Computed values

When ScYGaN3 (space group P3m1) is calculated with PET-OMat-S+D3(BJ) (machine-learned potential), the bulk modulus K is 183 GPa.
When GaAl2PN2 (space group Cm) is calculated with PET-OMAD-S (machine-learned potential), the bulk modulus K is 136 GPa.
When Ta2VTiC2 (space group P3m1) is calculated with MACE-MPA-0 (machine-learned potential), the bulk modulus K is 213 GPa.
When LiAgCl2 (space group P4/mmm) is calculated with PBEsol, the bulk modulus K is 47 GPa.
We ran r2SCAN+rVV10 on Ra4Ba2Au3As3 (space group P-3m1) and found that its bulk modulus K is 27 GPa.
We ran PET-OMAD-S (machine-learned potential) on ZnSiO3 ilmenite and found that its bulk modulus K is 201 GPa. Experimentally, it has a bulk modulus of 216 GPa (ilmenite, static compression XRD).
We ran PBEsol on Y3PbS4 (space group Pm-3m) and found that its bulk modulus K is 88 GPa.
When Ac2Ge2O7 (space group Cmc2_1) is calculated with r2SCAN, the bulk modulus K is 128 GPa.
We ran PET-OMAD-S (machine-learned potential) on InAl2N3 (space group P3m1) and found that its bulk modulus K is 170 GPa.
When delta′-NbN is calculated with PBEsol, the bulk modulus K is 342 GPa. When NbN (hexagonal epsilon-NbN, P63/mmc) is measured, the bulk modulus is 360 GPa (powder, synchrotron XRD in diamond-anvil cell).
We ran PBEsol on LaScAs2 (space group P4/mmm) and found that its bulk modulus K is 76 GPa.
When NaYS2 (space group R-3m) (at 2 GPa) is calculated with PET-OMAD-S (machine-learned potential), the bulk modulus K is 56 GPa.
When NbW8Mn (space group R3m) (no spin) is calculated with r2SCAN, the bulk modulus K is 297 GPa.
When NaCl-type SrSe (-2.4% [110] uniaxial strain) is calculated with PBEsol, the bulk modulus K is 48 GPa. As measured, unstrained SrSe (Fm-3m) has a bulk modulus of 46.7 GPa (298 K, isothermal).
We ran PBE on antifluorite Li2S (at a pressure of 10 GPa) and found that its bulk modulus K is 77 GPa. When Li2S (Fm-3m) at ambient pressure is measured, the bulk modulus is 52 GPa.
We ran r2SCAN on W7Al2 (space group P-3m1) and found that its bulk modulus K is 256 GPa.
When α-BeSO4 (ε_biax = -2% in the (001) plane) is calculated with PBEsol, the bulk modulus K is 35 GPa.
We ran r2SCAN on La2GdNi6 (space group I4_1/amd) and found that its bulk modulus K is 115 GPa.
We ran r2SCAN on hexagonal MnPtGa (space group P6_3/mmc) and found that its bulk modulus K is 150 GPa.
When Ti2RuCu (space group P4/mmm) is calculated with PBEsol, the bulk modulus K is 183 GPa.
When ordered Ta0.5Nb0.5C (space group P4/mmm) ((1,1) superlattice) is calculated with PBEsol, the bulk modulus K is 333 GPa.
We ran PBE on elpasolite K2LiScF6 (space group Fm-3m) (at a pressure of 6 GPa) and found that its bulk modulus K is 73 GPa.
When NbFeSb half-Heusler is calculated with PBEsol, the bulk modulus K is 184 GPa.
We ran PBEsol on CdZnSSe (space group P3m1) and found that its bulk modulus K is 63 GPa.
We ran PBEsol on ordered Mg0.75Zn0.25O (space group I4/mmm) (ε_biax = +1.2% in the (001) plane) and found that its bulk modulus K is 155 GPa.
We ran r2SCAN on L21 ZrCu2Al and found that its bulk modulus K is 141 GPa.
When HfNbC2 (space group I4_1/amd) is calculated with r2SCAN, the bulk modulus K is 280 GPa.
When Zr2HfC3 (space group I4/mmm) is calculated with PET-OMAD-S (machine-learned potential), the bulk modulus K is 227 GPa.
We ran PET-MAD-S 1.6 (machine-learned potential) on Zr2RuN (space group P6_3/mmc) and found that its bulk modulus K is 192 GPa.
When PtNiAl2 (space group I4/mmm) is calculated with SevenNet-0 (machine-learned potential), the bulk modulus K is 160 GPa.
When BeHg3Te4 (space group P-43m) is calculated with PET-OMAD-S (machine-learned potential), the bulk modulus K is 47 GPa.
We ran PBEsol on sphalerite (ZnS) (ε_biax = -3% in the (001) plane) and found that its bulk modulus K is 89 GPa. In the lab, unstrained ZnS (zincblende, F-43m) shows a bulk modulus of 77.6 GPa.